SrNi2Ga5 (Immm) was studied in DFT-r2SCAN, where its elastic stiffness constant C44 equals 46.5 GPa, its elastic stiffness constant C55 equals 46.8 GPa and its elastic stiffness constant C66 equals 64.2 GPa.

C6H16N4O6 (P2_1/c) was studied in r2SCAN+rVV10, where its energy above the convex hull equals 377 meV/atom, its cohesive energy equals 4.08 eV atom⁻¹ and its ρ equals 1.61 g/cc.

BiCaTlCl6 (P-31c) was studied in r2SCAN+rVV10 shifted to the HSE06 gap, where its refractive index extrapolated to infinite wavelength equals 1.89, its electronic dielectric constant equals 3.59, its n(589 nm) equals 1.95, its birefringence Δn at long wavelengths equals 0.019, its optical birefringence at 589 nm equals 0.019 and its constringence equals 21.

CaCoAuGe2 (I-4m2) was studied in DFT-HSE06, where its mean density of states in a window of roughly ±0.4 eV centred on E_F equals 0.277 states/eV per atom, its spin polarisation in the vicinity of the Fermi level equals -4.28 % and its largest atomic spin magnetic moment equals 2.000 μB.

Within DFT-r2SCAN, Ca2Mg7 (R-3m) is found to have a ⟨q_Bader⟩(Ca) of 1.30 e.

antiperovskite InLa3O (spin-orbit: if heavy) was studied in r2SCAN with the coupling to phonons, where its r2SCAN electronic specific heat coefficient γ, including any spin-orbit correction equals 7.89 mJ/(mol K²).

MgMn2Br6 (C2/m) was studied in DFT-HSE06, where its largest absolute integrated magnetization in any Mn atomic sphere equals 4.57 μB.

Be(OH)2 (P41212) was studied in DFT-r2SCAN, where its m_h (∥ ab) equals 14 m_e and its c-axis hole mass m_h,c equals 3.5 m_e.

Within Boltzmann equation in the hybrid HSE06, Sr2Zr7O16 (R-3) (temperature: 300) is found to have an average lattice thermal conductivity at 300 K from the Boltzmann transport equation (HSE06) of 5.75 W/(m K), a smallest principal value of the HSE06 BTE lattice thermal conductivity tensor at 300 K of 5.43 W/(m K), a max-to-min anisotropy ratio of the phonon thermal conductivity at 300 K from HSE06 BTE calculations of 1.18, a mean ratio of phonon linewidth to phonon frequency at 300 K from the Boltzmann equation with HSE06 force constants of 2.42 % and a wave-like tunneling fraction of κ_L at 300 K from the Boltzmann transport equation with HSE06 of 12.60 %.

cesium dichloroiodide (P6_3/mmc) was studied in WC, where its volume per atom equals 51 Å3/atom. When CsICl2 (R-3m) is measured, the volume is 35.27 Å³/atom (diffraction).

Within DFT-HSE06, RhKS2 (P-3m1) is found to have a lowest q = 0 optical phonon frequency ν_opt (minus sign if imaginary) of 103.0 cm^-1.

Ga4CuNiMg2 (Amm2) was studied in DFT-r2SCAN, where its CIELAB lightness L* equals 81, its CIE 1976 a* coordinate equals -1, its b* equals -2 and its CIELAB chroma C* equals 2.

Within r2SCAN+rVV10, C16H24CoN2O14S2 (P-1) is found to have a volume per atom of 9 Å3/atom.

Within DFT-r2SCAN, Gd5Sn3O (I4/mcm) is found to have a calculated VBM–CBM gap of 0.0 eV.

SnInCu (F-43m) was studied in DFT (LDA) (remark: without LO-TO splitting), where its maximum zone-center phonon frequency (no LO-TO splitting) equals 155 cm^-1.

A thin film exposing the (10-11) face of Bi3SnAu3 (~14 Å thick, indexed on the ordered crystal's axes, outermost Bi replaced by Sb) was studied in DFT-HSE06, where its workfunction equals 4.4 eV.

V(Te) in marcasite iron ditelluride (Pnnm) (defect formation energy minimized over growth conditions) was studied in r2SCAN with HSE06 band edges (remark: further charges may be stable), where its defect formation energy ΔH_D,q (q = -1, E_F = E_V) equals 3.07 eV, its defect formation energy ΔH_D,q (q = -2, E_F = E_V) equals 3.72 eV, its defect formation energy ΔH_D,q (q = -3, E_F = E_V) equals 4.41 eV and its defect formation energy ΔH_D,q (q = -4, E_F = E_V) equals 5.83 eV.

Within HSE06+D3, MgGeO2(OH)2 (Pm) is found to have a calculated minimum direct band gap of 5.62 eV, a ρ of 4.40 g/cc and an E_compound − E_competing phases of 33 meV/atom.

CrSn(SO4)2 (C2/m) was studied in DFT-HSE06, where its largest absolute integrated magnetization in any Cr atomic sphere equals 3.24 μB.

Within DFT-PBEsol, Ta(Ga) in B2 GaCo (1/16 substitution) is found to have a substitutional energy of -0.1 eV.

Within DFT-r2SCAN, a (0001)-oriented surface of Ti2ZrC2 (R-3m) (Ti termination above C) is found to have a workfunction of 4.5 eV.

cobalt antimonate (P-31m) (T = 300 K) was studied in r2SCAN+U, where its cubic anharmonicity of the forces at classical thermal amplitudes as a percentage of the harmonic term equals 12, its four-phonon percentage of the total scattering rate of heat-carrying phonons equals 5 and its Wigner coherence term as a percentage of total κ_L equals 2.

GaAuHf (P-6m2) was studied in DFT-r2SCAN, where its reflectivity at 450 nm equals 54 %, its reflectivity at 550 nm equals 53 %, its reflectivity at 633 nm equals 52 % and its reflectivity at 650 nm equals 52 %.

Within DFT-PBEsol, Pd6Al5 (Immm) is found to have a mean density of states in a window of roughly ±0.4 eV centred on E_F of 0.369 states/eV per atom, a shear modulus (VRH average) of 42.99 GPa, a modulus of elasticity (Hill average) of 117.8 GPa, a Poisson's ratio (Voigt–Reuss–Hill average) of 0.371, an aggregate compressional wave velocity V_P of 5.127 km s⁻¹ and a speed of sound (shear waves, polycrystal) of 2.324 km s⁻¹.